| Formula | Space group | System | Functional | Remark | Result | observed |
|---|---|---|---|---|---|---|
| AlCo4Mn2Ge | No. 166 | Fe_{Mn}, 1 out of 8 | SevenNet-0 (machine-learned potential) | - | substitutional energy 0.0 eV | - |
| C3H6N2O4 | No. 14 | - | r2SCAN+rVV10 | - | electron effective mass along [001] 3.6 m_0; electron effective mass along b 11 m_0 | - |
| InBa3Se4Br | No. 140 | vanadium incorporated on the In sublattice | r2SCAN+rVV10 with HSE06 band edges | - | number of unpaired electrons in the +2 charge state 0.00; number of unpaired electrons in the +1 charge state 1; number of unpaired electrons in the 0 charge state 2; number of unpaired electrons in the -1 charge state 3 | - |
| wurtzite InN | No. 186 | +3% [1-100]/[0001] shear strain | DFT-LDA | - | lowest zone-center optical phonon frequency (negative if imaginary) 85.19 cm⁻¹ | - |
| CuPt3La2Ge4 | No. 115 | - | r2SCAN meta-GGA | - | main component Vzz of the EFG tensor at La 4.00 ×10²¹ V/m²; La quadrupolar asymmetry parameter ηQ 0.64; unsigned quadrupole coupling constant (QCC) of La 19.9 MHz; La NQR frequency ν_NQR (highest line) 4.09 MHz; main component Vzz of the EFG tensor at Cu -0.32 ×10²¹ V/m²; Cu quadrupolar asymmetry parameter ηQ 0.00 | - |
| LiRu2W | No. 225 | - | DFT (PBEsol) | - | formation energy 0.0 eV per atom | - |
| TaZrInO6 | No. 163 | - | r2SCAN meta-GGA | - | average electron effective mass 0.83 m_0 | - |
| Ta4Au | Fmmm | - | DFT (PBEsol) | - | volume 17 Å3/atom | - |
| TaNi2Cu | I4/mmm | - | r2SCAN meta-GGA | - | average Bader volume per Ta atom 13.0 Å3; average Bader volume per Ni atom 12.3 Å3; average Bader volume per Cu atom 11.7 Å3 | - |
| Be3Cd2Se4S | No. 4 | - | r2SCAN+rVV10 | - | formation energy -0.9 eV per atom | - |
| CoIrGe4 | P4/mmm | - | r2SCAN meta-GGA | - | dNN(Co–Ge) 2.43 Å; dNN(Ir–Ge) 2.56 Å | - |
| ordered Hg0.5Cd0.5S | No. 156 | - | r2SCAN+rVV10 | - | slope of Eg versus pressure 28.4 meV/GPa; calculated band gap volume deformation potential -1.77 eV; calculated volume deformation potential of the minimum direct band gap -1.77 eV; hydrostatic bulk modulus 62.3 GPa | - |
| GeTe | Pnma | - | r2SCAN meta-GGA | - | binding energy Eb of the Frohlich hole polaron 4 meV; electron Fröhlich polaron binding energy 4 meV | - |
| SrSi7P10 | No. 1 | Sr_{i} | r2SCAN with HSE06 band edges | further charges may be stable | charge-state transition level (+/2+) referenced to the VBM 1.28 eV; charge-state transition level (+/2+) under the CBM 0.08 eV; charge-state transition level (0/+) referenced to the VBM 1.34 eV; charge-state transition level (0/+) under the CBM 0.02 eV | - |
| Cu2YLaO2Te2 | No. 99 | - | r2SCAN meta-GGA | - | 11 component of the elastic stiffness tensor in Voigt notation 158 GPa; 12 component of the elastic stiffness tensor in Voigt notation 42.6 GPa; 13 component of the elastic stiffness tensor in Voigt notation 52.3 GPa; 33 component of the elastic stiffness tensor in Voigt notation 95.0 GPa; 44 component of the elastic stiffness tensor in Voigt notation -0.4 GPa; 66 component of the elastic stiffness tensor in Voigt notation 38.4 GPa | - |
| scheelite-type PrAsO4 | - | - | r2SCAN meta-GGA | - | average Pr Bader charge 2.35 e; average As Bader charge 2.86 e; average O Bader charge -1.30 e | - |
| BiLu2SbO8 | No. 5 | - | BEEF-vdW | - | volume 13 Å3/atom | - |
| P63/mmc InSe(0001) on Pnma SrV2O6(001) | - | - | r2SCAN+rVV10 | - | work of separation 0.25 J/m2; minimum distance across the interface d_min 3.11 Å; interfacial dipole 0.05 eV | - |
| AlNi3Si2(21-31) slab | No. 191 | spin polarization neglected | r2SCAN meta-GGA | - | work function φ 4.7 eV | - |
| MnZnSrF6 | No. 149 | - | r2SCAN+U | - | in-plane (ab) electron effective mass 0.53 m_0; electron effective mass along [001] 0.57 m_0 | - |
| Rb2NaEuF6 | I4/m | - | r2SCAN meta-GGA | - | E(VB) − E(VB−1) in the spin channel of the valence-band maximum 0.19 eV; magnitude of the VBM offset between spin channels 2.07 eV | - |
| distorted trirutile Ta2CrO6 | - | - | r2SCAN+U | - | electron effective mass mn* (density of states) 2.8 m_0; effective conduction band density of states (300 K) 1.2e+20 cm⁻³; energy separation to the next conduction band of the same spin 0.03 eV; hole effective mass 2.1 m_0; hole density-of-states effective mass 4.6 m_0; NV (300 K) 2.5e+20 cm⁻³ | - |
| RuMgGe | No. 107 | - | r2SCAN meta-GGA | - | reflectivity (450 nm) 52 %; reflectivity (550 nm) 49 %; reflectivity (633 nm) 48 %; reflectivity (650 nm) 49 % | - |
| YAu6Sn | C2/m | 119Sn Mössbauer spectrum | r2SCAN meta-GGA | - | Sn isomer shift relative to CaSnO3 or SnO2 2.26 mm/s; tin quadrupole splitting Δ 0.50 mm/s; main component Vzz of the EFG tensor at Sn 5.30 ×10²¹ V/m²; Sn quadrupolar asymmetry parameter ηQ 0.98 | - |
| InAg4Ba5 | No. 123 | - | r2SCAN meta-GGA | - | average Ba Bader charge 1.13 e; average Ag Bader charge -1.11 e; average In Bader charge -1.19 e | - |
| wurtz-stannite HgCu2SiS4 | - | N_{S}, 2a site at x = 0, y = 0.36, z = 0.09, growth conditions giving the lowest defect formation energy | r2SCAN with HSE06 band edges | further charges may be stable | formation energy ΔEf with the Fermi level at the center of the bandgap 2.50 eV | - |
| NiPt3La4 | No. 25 | Pd_{Ni}, 1 out of 4 | PET-OMat-S (machine-learned potential) | - | substitutional energy -1.1 eV | - |
| C14H14CdN6O3S2 | No. 15 | - | r2SCAN+rVV10 shifted to the HSE06 gap | - | refractive index n for 589 nm light polarised at 36° to the c axis 1.58; refractive index for 589 nm light polarised at an angle of 31° to the a-axis 1.95; n (E ∥ b, λ = 589 nm) 1.99 | - |
| WBr3Cl | P-1 | - | r2SCAN+U+rVV10 | - | average Bader volume per W atom 14.3 Å3; average Bader volume per Br atom 33.4 Å3; average Bader volume per Cl atom 26.8 Å3 | - |
| V3MgO7 | No. 8 | - | r2SCAN+U | - | formation energy -2.5 eV per atom | - |
| Ta2Zn3O8 | No. 15 | start: r²SCAN | GW (G0W0 from r2SCAN) | - | calculated band gap Eg 5.8 eV | band gap = 4.5 eV (powder, UV-Vis diffuse reflectance) |
| Nb4CoTe4 | No. 55 | - | r2SCAN+rVV10 | - | Co-site μ_spin magnitude (incl. SOC) 1.28 Bohr magnetons | - |